First-principles data

Within r²SCAN+D3(BJ), BiSbSe2Te (No. 11) is found to have a calculated direct band gap of 0.773 eV. In experiments on BiSbSe2Te (alloy, R-3m), the band gap is 0.26 eV (5 K, onset of infrared transmittance).